Computed values

At the r²SCAN+rVV10 level, orthorhombic Rb2B2S5 (Pnma) shows a hole mass (along c) of 2.1 m_e, a hole mass (along a) of 3.4 m_e and a hole mass (along b) of 25 m_e.

At the r²SCAN+rVV10 with HSE06 band edges level, the Cl_O defect in monoclinic iodyl disulfate (S2I2O11) (P21/c) (site 4e at 0.08 0.67 0.68, in equilibrium with the phases into which the crystal would decompose) shows a formation energy with Fermi level in mid gap of 1.63 eV.

At the r²SCAN+rVV10 level, rhombohedral VSeS (R-3m) shows an electrons per atom (filled shells, V 3d) of 3.8, a band centre from the Fermi level (filled shells, V 3d) of -2.79 eV, an electrons per atom (filled shells, Se 4p) of 4.4, a band centre from the Fermi level (filled shells, Se 4p) of -3.31 eV, an electrons per atom (filled shells, S 3p) of 4.5 and a band centre from the Fermi level (filled shells, S 3p) of -3.67 eV.

At the r²SCAN level, trigonal intermetallic TiNi3Al2 (P-3m1) shows a wavelength (dip in reflectance) of 560 nm and a reflectance (dip in reflectance) of 44 %.

At the r²SCAN+U shifted to the HSE06 gap level, rhombohedral sodium silver nickel fluoride (Na3Ag3NiF8) (R-3m) shows a refractive index at long wavelengths of 1.55, an electronic permittivity of 2.40, a refractive index at 589 nm of 1.57, a birefringence at long wavelengths of 0.000, a birefringence at 589 nm of 0.001 and a Abbe number of 47.

At the r²SCAN+SOC level, the (001) facet of orthorhombic iridium silicide (Ir2Si) (Pnma) (11.5 Å film) shows a surface energy of 2.13 J/m².

At the r²SCAN+rVV10 level, C18H15BrF3NO (P1) shows an energy above hull of 237 meV/atom, a cohesive energy of 5.01 eV/atom and a density of 1.68 g/cm³.

At the r²SCAN level, tetragonal yttrium palladium silicide (YPd2Si2) (I4/mmm) shows an electron phonon coupling lambda of 0.38, a three lowest branches share of lambda of 37 %, a superconducting temperature of 0.19 K, a superconducting temperature anisotropic of 0.23 K, a superconducting temperature by McMillan's formula of 0.22 K and a superconducting temperature by Allen and Dynes formula of 0.22 K. In experiments on it, the superconducting temperature is 0.46 K.

At the r²SCAN+rVV10 level, monoclinic nickel phosphorus triselenide (NiPSe3) (C2/m) (remark: without LO-TO splitting) shows a top optical phonon of 497 cm⁻¹.

At the r²SCAN level, orthorhombic iridium tetrafluoride (IrF4) (Fdd2) shows an isochoric specific heat at 298 K of 0.372 J/(g K).

According to r²SCAN, monoclinic Co3Se2S2 (C2/m) has a plasma frequency of 0.22 eV, a rms Fermi velocity of 1.69 ×10⁵ m/s, a lowest plasma frequency of 0.18 eV and a highest plasma frequency of 0.25 eV.

According to r²SCAN shifted to the HSE06 gap, tetragonal PaNS (P4/nmm) has a computed onset above band gap of 0.67 eV, an onset of direct absorption at 10 per μm of 1.82 eV, a direct absorption at 589 nm of 22 per μm and an efficiency of an ideal solar cell 0.5 μm thick by direct absorption of 12.4 %.